DFT results

Formula  Symmetry  System  measured  Method  Remark  Result
α-silver gallium oxide  -  -  band gap 2.4 eV (α); AgGaO2 (Pna21): band gap 2.2 eV (powder)  HSE06  -  calculated least direct gap 3.42 eV; calculated band gap with spin-orbit coupling 2.01 eV
Ruddlesden-Popper Ba₂O₄Zr  -  (001)-plane biaxial strain: -4.5%, cell clamped out of plane  -  PBEsol  -  energy relative to the unstrained cell 71.50 meV/atom; mean in-plane stress, positive in tension -17.46 GPa
PbSnSSe  R3m  +2.4% biaxial strain in the (0001) plane  -  PBE0-1/3  -  energy relative to the unstrained cell 4.603 meV/atom; mean in-plane stress, positive in tension 1.762 GPa
GeMnTa  P6̄2m, No. 189  neutral Mn monovacancy (VMn), Mn-rich  -  r2SCAN  -  unrelaxed formation energy 1.60 eV; change of net moment 3.3 μB
AgCa₃Mg₅  P6̄2m, No. 189  -  -  r2SCAN  -  colour CIELAB (L*) 90; colour CIELAB (a*) -3; colour CIELAB (b*) 3; colour CIELAB (C*) 4
Nb2Mo4Si5  Ibam  -  -  r2SCAN  -  mean Bader basin volume (Nb) 14.2 Å³; mean Bader basin volume (Mo) 14.8 Å³; mean Bader basin volume (Si) 14.6 Å³
Bi₃W/a-SiO₂ gate stack  -  -  -  r2SCAN with HSE06 band edges  a learned potential made the glass; doubtful  hole barrier 5.156 eV
MnCo3  P-6m2  on the lattice of WCo3  -  HSE12s  -  calculated band gap 0.00 eV
Cs₃F₃Mo₂O₆  P6₃/mmc, No. 194  -  -  r2SCAN  -  shear modulus 12.1 GPa; Young's modulus 31.2 GPa; Poisson ratio 0.29; density 4.54 g/cm³; hydrostatic bulk modulus 24.4 GPa; universal anisotropy index 0.09
GaAs3O9  Cc  -  -  HSE06  -  electronic permittivity 2.98; refractive index 1.73; birefringence 0.020; reflectance below the gap 0.071; electronic polarisability 16.5 Å³ per formula unit
B₈Mo₃Na  C2/m, No. 12  -  -  r2SCAN  -  volume 8.8 Å³/atom
NbV8Mo3  P3m1  -  -  r2SCAN  -  states at the Fermi level per eV per atom of its element (Nb 4d) 0.32; states at the Fermi level per eV per atom of its element (V 3d) 0.59; states at the Fermi level per eV per atom of its element (Mo 4d) 0.40